Crystal; Symmetry; Case; Method; Remark; Result; measured
perovskite LaNO2Zr; -; -; r2SCAN; -; bulk modulus B 182 GPa; -
C16H30Si2; P-1; -; r2SCAN+rVV10; -; formation energy per atom -0.10 eV/atom; -
a-W0.76Si0.24; -; -; r2SCAN; a learned potential made the glass; ρ 15.8 g cm⁻³; -
intermetallic FeNi6Pt5; Immm; -; r2SCAN; -; bulk modulus B 226 GPa; -
Fm-3m YP(100)/P21/c SrNb2O6(011) contact; -; -; r2SCAN+rVV10 with HSE06 band edges; this method failed a lab check: a barrier's change between two metals on one substrate; "n-SBH 0.71 eV; p-SBH 3.80 eV"; -
Ba2SnTe5; Pnma; -; r2SCAN+rVV10; -; "shear elastic modulus 18.5 GPa; Young modulus 46.2 GPa; ν 0.25; mass density 5.85 g cm⁻³; bulk modulus under hydrostatic loading 29.9 GPa; A_U 0.23"; Ba2SnTe5 (orthorhombic): density 5.953 g/cm³ (single crystal, calculated from lattice parameters, X-ray)
S3SbSc4; P63/mmc; -; r2SCAN; -; volume per atom 19.4 A^3/atom; -
MoFeIr2; I4/mmm; -; r2SCAN; -; "partial DOS of Mo 4d states at E_F per eV and Mo atom 0.56; partial DOS of Fe 3d states at E_F per eV and Fe atom 0.62; partial DOS of Ir 5d states at E_F per eV and Ir atom 0.48"; -
Fm-3m HfO2(111)/Immm CsS(011) interface; -; -; r2SCAN+rVV10; -; "work of separation W_sep 0.264 J/m²; shortest nearest-neighbour distance across the interface 3.16 Å; interfacial dipole shift 0.656 eV"; -
intermetallic TiRh2Al; I4/mmm; -; PBEsol; without LO-TO splitting; ω_max(Γ) 329 cm^-1; -
BaS2; C2/c; -; r2SCAN+rVV10; -; "first moment of the normalized barium partial phonon density of states 88 cm^-1; first moment of the normalized sulfur partial phonon density of states 206 cm^-1"; -
Fe2P3S; Pm; -; r2SCAN; metallic, and in good metals electrons carry most of the heat; "bulk modulus divided by modulus of rigidity 1.14; longitudinal wave speed c_L 8.32 km/s; transverse speed of sound 5.30 km/s; Debye velocity 5.82 km/s; characteristic Debye temperature Θ 737 K; minimum phonon thermal conductivity 1.9 W m-1 K-1"; -
magnesium cadmium oxide MgCdO2; R-3m; -; r2SCAN; -; "first moment of the normalized magnesium partial phonon density of states 303 cm^-1; first moment of the normalized cadmium partial phonon density of states 140 cm^-1; first moment of the normalized oxygen partial phonon density of states 379 cm^-1"; -
potassium cobalt vanadium sulfide KCoVS3; P21/m; -; r2SCAN; -; "free-carrier plasma frequency 0.56 eV; r.m.s. Fermi speed 1.46 ×10⁵ m/s; product of electrical resistivity ρ and carrier mean free path λ 260 ×10⁻¹⁶ Ω m²; min. plasma freq. 0.08 eV; highest plasma frequency ω_p in any direction 0.85 eV; resistivity scaling figure of merit ρλ for the best axis 129 ×10⁻¹⁶ Ω m²"; -
copper vanadium oxide Cu3VO6; P-1; -; r2SCAN; -; volume per atom 11.2 A^3/atom; -
C13H15NO4S; P21; -; r2SCAN+rVV10; -; "principal EFG component V_zz at the N site -8.21 ×10²¹ V/m²; quadrupole asymmetry parameter for nitrogen 0.32; abs(C_Q) for N 4.06 MHz; N NQR frequency ν_NQR (highest line) 3.36 MHz; principal EFG component V_zz at the S site 20.4 ×10²¹ V/m²; quadrupole asymmetry parameter for sulfur 0.62"; -
AlAs3In4P2; R3m; -; PET-OMat-S (machine-learned potential); -; "lowest zone-center optical phonon frequency (negative if imaginary) 33.70 cm^-1; average lattice thermal conductivity at 300 K 19.12 W m-1 K-1; κ_L (⊥ c, 300 K) 21.81 W m-1 K-1; c-axis component of the lattice thermal conductivity tensor at 300 K 13.76 W m-1 K-1; average κ_L at 300 K (isotopically pure) 19.16 W m-1 K-1"; -
cerium bismuth telluride Ce3BiTe2; P-3m1; -; r2SCAN+rVV10; -; formation energy per atom -1.51 eV/atom; -
R-3 La4Ti3O12(0001) on C2/c Nb2O5(100); -; -; r2SCAN+rVV10; -; "work of separation W_sep 1.14 J/m²; shortest nearest-neighbour distance across the interface 1.91 Å; interfacial dipole shift -1.89 eV"; -
Cd2ZnTe2Se; Cmc21; -; r2SCAN+rVV10; without LO-TO splitting; ω_max(Γ) 211 cm^-1; -
F4O2Rb2W; C2/m; -; r2SCAN; -; formation energy per atom -2.76 eV/atom; -
intermetallic HfZrCu2; P4/mmm; -; r2SCAN; -; "principal EFG component V_zz at the Hf site 3.94 ×10²¹ V/m²; quadrupole asymmetry parameter for hafnium 0.00; abs(C_Q) for Hf 321 MHz; Hf NQR frequency ν_NQR (highest line) 68.8 MHz; principal EFG component V_zz at the Zr site -2.14 ×10²¹ V/m²; quadrupole asymmetry parameter for zirconium 0.00"; -
S3Se3V2Zn2; Pm; -; LAK; doubtful: it includes the strain energy of another functional's geometry; formation energy per atom -0.81 eV/atom; -
monoclinic Ga2S3; Cc; Ga vacancy, site 4a at 0.16 0.4 0.49; r2SCAN with HSE06 band edges; further charges may be stable; "unpaired electron count at charge +2 1; unpaired electron count at charge +1 0.00; unpaired electron count at charge -1 0.00; unpaired electron count at charge -3 0.00"; -
Ba2SrIrO6; C2/m; at 300 K; r2SCAN; -; "single-grain lattice thermal conductivity κ_l (a axis, 100 nm grain) 1.0 W m-1 K-1; intragrain lattice thermal conductivity along b for a grain size of 100 nm 0.95 W m-1 K-1; grain-interior phonon thermal conductivity parallel to c at 100 nm grain size 1.0 W m-1 K-1"; -
Br5CaGeRb; C2/c; -; r2SCAN+rVV10; -; occupied Br 4p band centre relative to the VBM -1.95 eV; -
intermetallic NbRh2; Fd-3m; -; LDA; -; DOS within ~0.2 eV of E_F 1.410 states/eV per atom; -
cubic O3Sc2; Ia-3; -; HSE06; -; calculated bandgap energy 5.70 eV; band gap 6.3 eV
RuB4; Pmmn; -; r2SCAN; -; "shear elastic modulus 207 GPa; Young modulus 498 GPa"; -
gallium selenide Ga2Se3; Pnma; on the lattice of Sb2Se3; r2SCAN+rVV10; -; calculated bandgap energy 0.85 eV; unstrained Ga2Se3 (β, Cc): band gap 1.96 eV (300 K, indirect, electroabsorption)
C5H4LiNO3S; P-1; -; r2SCAN + spin-orbit coupling; -; r2SCAN+SOC band gap 4.37 eV; -
wurtzite ClLi; -; -; r2SCAN; -; total (electronic + ionic) dielectric constant 4.4; ClLi (Fm-3m): static permittivity 11.05 (298 K, at 2 MHz)